Crystal & Symmetry & Case & observed & Method & Remark & Result \\
\hline
tetragonal ordered PtSe0.25S0.75 & P-4m2, No. 115 & - & - & r²SCAN + spin-orbit coupling & The undoped crystal's own electrons and holes change the coefficient by 10 μV/K or more up to 10¹⁸ per cm³ at 600 K and up to 10¹⁹ at 900 K, and the second set's often at heavier doping and lower temperature too. Those values hang on the gap, and on giving electrons and holes the same relaxation time. r2SCAN usually makes a gap too narrow. HSE06 gives these bands a gap of 1.44 eV & undoped Seebeck coefficient with scattering by density of states (300 K) 307 μV/K; undoped Seebeck coefficient with scattering by density of states (600 K) -75 μV/K; undoped Seebeck coefficient with scattering by density of states (900 K) -167 μV/K \\
rhombohedral CoSc7Br12 & R-3, No. 148 & - & - & r²SCAN+rVV10 & - & shear modulus 20.3 GPa; Young's modulus 49.5 GPa; Poisson ratio 0.22; density 4.23 g/cm³; hydrostatic bulk modulus 29.4 GPa; universal anisotropy index 0.12 \\
MoSiO5 & P4/n & - & - & r²SCAN & - & volume 12.2 Å³/atom \\
hexagonal AlTi4N3 & P63/mmc, No. 194 & - & a = 2.99, c = 23.37 Å & PBEsol & - & lattice constant a 2.963 Å; lattice constant c 23.261 Å \\
Ca4AsP2 & I-42d & - & - & r²SCAN & - & absorption of a small sphere in water (400 to 700 nm) 2.7 μm²/μm³; absorption of a small sphere in water (700 to 1350 nm) 16 μm²/μm³ \\
orthorhombic Si6C3Sn2Ge & Fmm2, No. 42 & - & - & PET-MAD-S 1.6 (machine-learned potential) & - & shear modulus (Hill average) 57.59 GPa; Young's modulus (Hill average) 145.7 GPa; highest zone-centre vibration of the computed cell 708.7 cm⁻¹; energy of mixing from Si2CSn and Si2CGe in the Fmm2 structure 2.240 meV/atom; Poisson's ratio (Hill average) 0.265; longitudinal speed of sound in a polycrystal 6.701 km/s \\
orthorhombic Cu3Zn2Al & Cmmm, No. 65 & - & - & r²SCAN & - & colour CIELAB (L*) 76; colour CIELAB (a*) -3; colour CIELAB (b*) -8; colour CIELAB (C*) 9 \\
HgBeSe2 & P-4m2 & - & - & r²SCAN shifted to the HSE06 gap & - & refractive index at long wavelengths 2.76; electronic permittivity 7.60; refractive index at 589 nm 3.06; birefringence at long wavelengths 0.122; birefringence at 589 nm 0.193; onset of direct absorption at 1 per μm 1.48 eV \\
monoclinic KGaCr2O8 & C2/m, No. 12 & - & - & r²SCAN & - & gap slope with pressure 10.9 meV/GPa; calculated gap slope with log volume -0.29 eV; calculated least direct gap slope with log volume -0.17 eV; hydrostatic bulk modulus 26.8 GPa \\
hexagonal Eu2IrGa3 & P63/mmc, No. 194 & - & - & r²SCAN & - & electrons per atom (filled shells, Ga 4s) 1.0; band centre from the Fermi level (filled shells, Ga 4s) -6.51 eV; electrons per atom (filled shells, Ga 4p) 2.0; band centre from the Fermi level (filled shells, Ga 4p) -2.94 eV \\
Aurivillius-phase SBT(1 1 0) surface & Cmc21, No. 36 & top layer BiO, then O, from the bulk band edges & - & r²SCAN & - & surface ionization energy 6.82 eV \\
CoNi2InSb & P-6m2 & Hg substituting for In, 1 in 6 & - & r²SCAN & doubtful: it includes the strain energy of another functional's geometry & substitution energy 0.95 eV \\
BiMg2VO6 & Cmcm & - & - & r²SCAN & - & hole mass (along c) 1.1 m_e; hole mass (along b) 7.0 m_e; hole mass (along a) 26 m_e \\
tetragonal InAsS4 & I-4, No. 82 & - & - & PBEsol & without LO-TO splitting & highest zone-center phonon 399 cm-1 \\
tetragonal TlAgTe2 & I-4m2, No. 119 & - & formation enthalpy -62.1 kJ/mol (298 K, EMF) & LDA & - & formation energy 0.02 eV/atom \\
orthorhombic La3Mg2Ga9 & Immm, No. 71 & - & - & r²SCAN & - & formation energy -0.57 eV/atom \\
BaI2(001) on BaAl2O4(10-10), fit 2 & - & - & - & r²SCAN+rVV10 & - & work of separation 0.945 J/m²; shortest distance across 2.62 Å; interface dipole -0.136 eV \\
rhombohedral Sr3CaPtO6 & R-3c, No. 167 & - & - & r²SCAN & - & electron density of states mass 13 m_e; effective density of conduction states at 300 K 1.2e+21 per cm³; distance to the next conduction band 0.00 eV; hole mass 2.1 m_e; hole density of states mass 2.1 m_e; effective density of valence states at 300 K 7.5e+19 per cm³ \\
rhombohedral AuInO2 & R-3m, No. 166 & electron transport & - & r²SCAN + spin-orbit coupling & The undoped crystal's own electrons and holes change the coefficient by 10 μV/K or more up to 10¹⁸ per cm³ at 300 K, up to 10¹⁹ at 600 K and up to 10²⁰ at 900 K, and the second set's often at heavier doping and lower temperature too. Those values, of which some even have their sign reversed, hang on the gap, and on giving electrons and holes the same relaxation time. r2SCAN usually makes a gap too narrow. HSE06 gives these bands a gap of 0.95 eV & Seebeck coefficient at 600 K (doping 1e+18 per cm³) 12 μV/K; Seebeck coefficient at 600 K (doping 1e+19 per cm³) -63 μV/K; Seebeck coefficient at 600 K (doping 1e+20 per cm³) -111 μV/K \\
orthorhombic CsNb4Br11 & Pmma, No. 51 & Cl_Br center, Wyckoff position 4j (0.09, 0.5, 0.22), chemical potential limit giving the lowest defect formation energy & - & r²SCAN+rVV10 with HSE06 band edges & - & formation energy with Fermi level at valence band top (charge 0) 0.09 eV \\
SrGa2Ge2O8 & P21/c & - & - & Boltzmann equation in r²SCAN & - & share of the lattice thermal conductivity that is tunnelling between modes at 300 K by the Boltzmann equation in r2SCAN 14.93 %; ratio of the best direction's lattice thermal conductivity to the worst's at 300 K by the Boltzmann equation in r2SCAN 1.27; mean width of the phonons, as a share of their frequency, at 300 K by the Boltzmann equation in r2SCAN 1.81 % \\
orthorhombic BaIn2Se4(0 0 1) surface & Fddd, No. 70 & top layer half a plane of Ba, then Se, In2Se2, Se, Ba and Se, from the bulk band edges & - & HSE06 & - & surface electron affinity 2.12 eV \\
monoclinic BaGeSe3 & C2/m, No. 12 & - & - & r²SCAN+rVV10 & - & bulk over shear modulus 3.04; longitudinal sound speed 2.95 km/s; transverse sound speed 1.41 km/s; mean sound speed 1.59 km/s; Debye temperature 153 K; minimum lattice thermal conductivity 0.34 W/(m K) \\
monoclinic SrCa2LaTe4 & P2/m, No. 10 & - & - & r²SCAN+rVV10 & - & states at the Fermi level 0.30 per eV per atom \\
tetragonal MgSc2Ti & P4/mmm, No. 123 & - & - & vdW-DF3-opt2 & - & lowest optical phonon at the zone centre (negative if imaginary) 146.1 cm⁻¹ \\
trigonal TiCuAl4 & P3m1, No. 156 & - & - & HSE03 & - & density of states within about 0.2 eV of the Fermi level 0.554 states/eV per atom \\
monoclinic Ba3Zn4Al2 & C2/m, No. 12 & - & - & r²SCAN & - & field gradient Vzz (Al) 1.06 ×10²¹ V/m²; field gradient's asymmetry (Al) 0.71; quadrupole coupling size (Al) 3.76 MHz; highest NQR line (Al) 1.04 MHz \\
monoclinic PON9 & P21/c, No. 14 & - & - & HSE06+D3 & - & calculated band gap 5.59 eV \\
monoclinic Sc4BiSb2Te & P2/m, No. 10 & - & - & r²SCAN+rVV10 & - & states at the Fermi level 0.30 per eV per atom \\
triclinic Tb2CuGe4O12 & P-1, No. 2 & - & volume 13.33 Å³/atom (diffraction) & r²SCAN & - & volume 13.3 Å³/atom \\
triclinic C12H13CsO9 & P-1, No. 2 & - & - & r²SCAN+rVV10 & - & distance to the next valence band 0.04 eV \\
tetragonal dimanganese arsenide (Mn2As) & P4/nmm, No. 129 & +3% strain along [100], no Poisson relaxation & - & PET-OMat-S (machine-learned potential) & - & lowest optical phonon at the zone centre (negative if imaginary) 60.76 cm⁻¹ \\